Calculated properties

- triclinic Ba₃Al₆Si₂O₁₆ (P1, no. 1): r²SCAN volume 15.1 Å³ per atom
- AuAlSe2 (R-3m): rev-vdW-DF2 volume 23.4 Å³ per atom
- rhombohedral ordered Mg₀.₆Hg₀.₂Zn₀.₂Se (R3m, no. 160): r²SCAN volume 26.2 Å³ per atom
- monoclinic KZnMnCl₅ (C2/c, no. 15): r²SCAN+U+rVV10 volume 25.4 Å³ per atom
- Cd4MnTe5 (I-4): r²SCAN volume 34.5 Å³ per atom
- monoclinic PtAu₅ (C2/m, no. 12), at 4 GPa: r²SCAN volume 16.7 Å³ per atom
- triclinic Mn₃Fe₉C₄ (P1, no. 1): r²SCAN volume 9.9 Å³ per atom
- trigonal CaInUCl₆ (P3̄1c, no. 163): r²SCAN+U volume 33.4 Å³ per atom
- hexagonal DyCuGe (P6₃mc, no. 186): LAK volume 19.4 Å³ per atom
- YbMn2Sb2 (P-3m1): MACE-MPA-0 (machine-learned potential) (remark: not the ground state) volume 25.3 Å³ per atom [expt.: volume = 26.35 Å³/atom (diffraction)]
- tetragonal AgLiIn₂Se₄ (I4̄, no. 82): PBE0+SOC volume 27.2 Å³ per atom
- TaAl (P4/nmm): PET-MAD-S 1.6 (machine-learned potential) volume 17.2 Å³ per atom